First-principles data

NaMgBr3 (P-6c2); r2SCAN+rVV10 shifted to the HSE06 gap; refractive index in the long-wavelength limit: 1.77; ε<sub>∞</sub>: 3.14; refractive index at 589 nm: 1.80; zero-frequency electronic birefringence Δn(0): 0.018; birefringence (λ = 589 nm): 0.019; Abbe coefficient: 37
BaBeBr4 (Pnna); r2SCAN+rVV10 shifted to the HSE06 gap; refractive index in the long-wavelength limit: 1.82; ε<sub>∞</sub>: 3.32; refractive index at 589 nm: 1.85; zero-frequency electronic birefringence Δn(0): 0.022; birefringence (λ = 589 nm): 0.024; Abbe coefficient: 38
FeTe3O7Br (P21/c); r2SCAN+U shifted to the HSE06 gap; refractive index in the long-wavelength limit: 2.11; ε<sub>∞</sub>: 4.44; refractive index at 589 nm: 2.21; zero-frequency electronic birefringence Δn(0): 0.137; birefringence (λ = 589 nm): 0.162; Abbe coefficient: 14
VAs<sub>2</sub>O<sub>7</sub> (No. 4); r2SCAN+U shifted to the HSE06 gap; refractive index in the long-wavelength limit: 1.88; ε<sub>∞</sub>: 3.54; refractive index at 589 nm: 1.94; zero-frequency electronic birefringence Δn(0): 0.083; birefringence (λ = 589 nm): 0.094; Abbe coefficient: 20
MgGaRhO<sub>4</sub> (No. 74); r2SCAN shifted to the HSE06 gap; refractive index in the long-wavelength limit: 2.10; ε<sub>∞</sub>: 4.43; refractive index at 589 nm: 2.17; zero-frequency electronic birefringence Δn(0): 0.031; birefringence (λ = 589 nm): 0.041; direct absorption onset at α = 1 μm⁻¹: 3.45 eV
KSbO<sub>3</sub> (No. 201); r2SCAN shifted to the HSE06 gap; refractive index in the long-wavelength limit: 1.76; ε<sub>∞</sub>: 3.11; refractive index at 589 nm: 1.79; Abbe coefficient: 38; direct absorption onset at α = 1 μm⁻¹: 4.27 eV; computed absorption onset relative to the band gap: 0.39 eV
Ag2AtF·H2O (P21); r2SCAN shifted to the HSE06 gap+SOC; refractive index in the long-wavelength limit: 2.35; ε<sub>∞</sub>: 5.53; refractive index at 589 nm: 2.41; zero-frequency electronic birefringence Δn(0): 0.538; birefringence (λ = 589 nm): 0.631; direct absorption onset at α = 1 μm⁻¹: 1.14 eV
Li<sub>2</sub>SeI<sub>6</sub> (No. 148); r2SCAN shifted to the HSE06 gap+SOC; refractive index in the long-wavelength limit: 2.90; ε<sub>∞</sub>: 8.41; refractive index at 589 nm: 4.19; zero-frequency electronic birefringence Δn(0): 0.028; birefringence (λ = 589 nm): 0.157; direct absorption onset at α = 1 μm⁻¹: 2.09 eV
Bi<sub>2</sub>MgPdO<sub>6</sub> (No. 14); r2SCAN shifted to the HSE06 gap; refractive index in the long-wavelength limit: 2.65; ε<sub>∞</sub>: 7.03; refractive index at 589 nm: 2.95; zero-frequency electronic birefringence Δn(0): 0.187; birefringence (λ = 589 nm): 0.327; direct absorption onset at α = 1 μm⁻¹: 2.36 eV
CsMn<sub>2</sub>SnCl<sub>8</sub> (No. 147); r2SCAN+U+rVV10 shifted to the HSE06 gap; refractive index in the long-wavelength limit: 1.91; ε<sub>∞</sub>: 3.63; refractive index at 589 nm: 2.12; zero-frequency electronic birefringence Δn(0): 0.037; birefringence (λ = 589 nm): 0.082; direct absorption onset at α = 1 μm⁻¹: 2.17 eV
LiBi<sub>2</sub>Cl<sub>7</sub> (No. 2); r2SCAN+rVV10 shifted to the HSE06 gap; refractive index in the long-wavelength limit: 2.03; ε<sub>∞</sub>: 4.11; refractive index at 589 nm: 2.10; zero-frequency electronic birefringence Δn(0): 0.051; birefringence (λ = 589 nm): 0.057; Abbe coefficient: 19
Cs2PdI3Br (Amm2); r2SCAN+rVV10 shifted to the HSE06 gap; refractive index in the long-wavelength limit: 1.90; ε<sub>∞</sub>: 3.59; refractive index at 589 nm: 2.01; zero-frequency electronic birefringence Δn(0): 0.299; birefringence (λ = 589 nm): 0.431; direct absorption onset at α = 1 μm⁻¹: 2.78 eV
Li4CePu3S8 (R-3m); r2SCAN shifted to the HSE06 gap; refractive index in the long-wavelength limit: 2.35; ε<sub>∞</sub>: 5.51; refractive index at 589 nm: 2.54; zero-frequency electronic birefringence Δn(0): 0.275; birefringence (λ = 589 nm): 0.443; direct absorption onset at α = 1 μm⁻¹: 2.32 eV
Tl<sub>3</sub>NdPm<sub>2</sub>Te<sub>6</sub> (No. 12); r2SCAN+rVV10 shifted to the HSE06 gap; refractive index in the long-wavelength limit: 3.00; ε<sub>∞</sub>: 8.98; refractive index at 589 nm: 3.53; zero-frequency electronic birefringence Δn(0): 0.022; birefringence (λ = 589 nm): 0.017; direct absorption onset at α = 1 μm⁻¹: 2.22 eV
Na<sub>2</sub>MnThSe<sub>4</sub> (No. 10); r2SCAN+rVV10 shifted to the HSE06 gap; refractive index in the long-wavelength limit: 2.44; ε<sub>∞</sub>: 5.94; refractive index at 589 nm: 2.62; zero-frequency electronic birefringence Δn(0): 0.170; birefringence (λ = 589 nm): 0.244; direct absorption onset at α = 1 μm⁻¹: 2.68 eV
BaSrMg<sub>2</sub>F<sub>8</sub> (No. 82); r2SCAN shifted to the HSE06 gap; refractive index in the long-wavelength limit: 1.43; ε<sub>∞</sub>: 2.04; refractive index at 589 nm: 1.44; zero-frequency electronic birefringence Δn(0): 0.003; birefringence (λ = 589 nm): 0.003; Abbe coefficient: 100
LiNdBe<sub>2</sub>H<sub>8</sub> (No. 147); r2SCAN shifted to the HSE06 gap; refractive index in the long-wavelength limit: 1.98; ε<sub>∞</sub>: 3.91; refractive index at 589 nm: 2.05; zero-frequency electronic birefringence Δn(0): 0.023; birefringence (λ = 589 nm): 0.041; Abbe coefficient: 18
Zn<sub>2</sub>Te<sub>3</sub>O<sub>7</sub>(TeO<sub>3</sub>) (No. 62); r2SCAN shifted to the HSE06 gap; refractive index in the long-wavelength limit: 2.09; ε<sub>∞</sub>: 4.38; refractive index at 589 nm: 2.16; zero-frequency electronic birefringence Δn(0): 0.120; birefringence (λ = 589 nm): 0.142; Abbe coefficient: 21
Sr<sub>6</sub>GaN<sub>5</sub> (No. 193); r2SCAN shifted to the HSE06 gap; refractive index in the long-wavelength limit: 2.28; ε<sub>∞</sub>: 5.18; refractive index at 589 nm: 2.56; zero-frequency electronic birefringence Δn(0): 0.119; birefringence (λ = 589 nm): 0.135; direct absorption onset at α = 1 μm⁻¹: 1.78 eV
C<sub>30</sub>H<sub>24</sub>CdN<sub>4</sub>O<sub>8</sub> (No. 2); r2SCAN+rVV10 shifted to the HSE06 gap; refractive index in the long-wavelength limit: 1.83; ε<sub>∞</sub>: 3.33; refractive index at 589 nm: 1.90; zero-frequency electronic birefringence Δn(0): 0.496; birefringence (λ = 589 nm): 0.587; Abbe coefficient: 15
BaAl<sub>2</sub>O(BO<sub>3</sub>)<sub>2</sub> (No. 155); r2SCAN shifted to the HSE06 gap; refractive index in the long-wavelength limit: 1.54; ε<sub>∞</sub>: 2.37; refractive index at 589 nm: 1.55; zero-frequency electronic birefringence Δn(0): 0.042; birefringence (λ = 589 nm): 0.044; Abbe coefficient: 68; vs experiment: electronic permittivity = 2.3 (along c, square of the refractive index at the longest measured wavelength)
Na<sub>2</sub>Tl<sub>2</sub>P<sub>2</sub>S<sub>6</sub> (No. 12); r2SCAN+rVV10 shifted to the HSE06 gap; refractive index in the long-wavelength limit: 2.29; ε<sub>∞</sub>: 5.27; refractive index at 589 nm: 2.43; zero-frequency electronic birefringence Δn(0): 0.102; birefringence (λ = 589 nm): 0.161; direct absorption onset at α = 1 μm⁻¹: 3.03 eV
β-KBiP₂Se₆; r2SCAN shifted to the HSE06 gap+SOC; refractive index in the long-wavelength limit: 2.87; ε<sub>∞</sub>: 8.23; refractive index at 589 nm: 3.66; zero-frequency electronic birefringence Δn(0): 0.087; birefringence (λ = 589 nm): 0.230; direct absorption onset at α = 1 μm⁻¹: 1.97 eV
C<sub>7</sub>H<sub>19</sub>IN<sub>2</sub> (No. 4); r2SCAN+rVV10 shifted to the HSE06 gap; refractive index in the long-wavelength limit: 1.65; ε<sub>∞</sub>: 2.71; refractive index at 589 nm: 1.67; zero-frequency electronic birefringence Δn(0): 0.014; birefringence (λ = 589 nm): 0.016; Abbe coefficient: 41
C<sub>8</sub>H<sub>24</sub>Cl<sub>4</sub>N<sub>2</sub>Pd (No. 136); r2SCAN+rVV10 shifted to the HSE06 gap; refractive index in the long-wavelength limit: 1.62; ε<sub>∞</sub>: 2.63; refractive index at 589 nm: 1.65; zero-frequency electronic birefringence Δn(0): 0.055; birefringence (λ = 589 nm): 0.065; Abbe coefficient: 33
Ag2SO4 (I-42m); r2SCAN shifted to the HSE06 gap; refractive index in the long-wavelength limit: 1.75; ε<sub>∞</sub>: 3.05; refractive index at 589 nm: 1.77; zero-frequency electronic birefringence Δn(0): 0.034; birefringence (λ = 589 nm): 0.036; Abbe coefficient: 42; vs experiment: Ag2SO4 (Fddd): refractive index = 1.758
AgPdO<sub>2</sub> (No. 12); r2SCAN shifted to the HSE06 gap; refractive index in the long-wavelength limit: 2.93; ε<sub>∞</sub>: 8.61; refractive index at 589 nm: 3.54; zero-frequency electronic birefringence Δn(0): 0.141; birefringence (λ = 589 nm): 0.150; direct absorption onset at α = 1 μm⁻¹: 2.13 eV
Ba<sub>3</sub>Ga<sub>3</sub>N<sub>5</sub> (No. 15); r2SCAN shifted to the HSE06 gap; refractive index in the long-wavelength limit: 2.39; ε<sub>∞</sub>: 5.70; refractive index at 589 nm: 2.54; zero-frequency electronic birefringence Δn(0): 0.041; birefringence (λ = 589 nm): 0.043; direct absorption onset at α = 1 μm⁻¹: 2.74 eV
Rb<sub>4</sub>AtBr<sub>3</sub> (No. 65); r2SCAN+rVV10 shifted to the HSE06 gap; refractive index in the long-wavelength limit: 1.66; ε<sub>∞</sub>: 2.75; refractive index at 589 nm: 1.69; zero-frequency electronic birefringence Δn(0): 0.002; birefringence (λ = 589 nm): 0.002; Abbe coefficient: 30
Na<sub>4</sub>EuGe<sub>2</sub>S<sub>6</sub> (No. 5); r2SCAN shifted to the HSE06 gap; refractive index in the long-wavelength limit: 2.07; ε<sub>∞</sub>: 4.28; refractive index at 589 nm: 2.17; zero-frequency electronic birefringence Δn(0): 0.113; birefringence (λ = 589 nm): 0.155; direct absorption onset at α = 1 μm⁻¹: 2.59 eV
Tl2PbPuF8 (Pmmm); r2SCAN shifted to the HSE06 gap; refractive index in the long-wavelength limit: 1.77; ε<sub>∞</sub>: 3.15; refractive index at 589 nm: 1.82; zero-frequency electronic birefringence Δn(0): 0.013; birefringence (λ = 589 nm): 0.009; direct absorption onset at α = 1 μm⁻¹: 2.84 eV
Ba<sub>2</sub>MnZrS<sub>5</sub> (No. 36); r2SCAN+rVV10 shifted to the HSE06 gap; refractive index in the long-wavelength limit: 2.46; ε<sub>∞</sub>: 6.05; refractive index at 589 nm: 2.69; zero-frequency electronic birefringence Δn(0): 0.160; birefringence (λ = 589 nm): 0.246; direct absorption onset at α = 1 μm⁻¹: 2.10 eV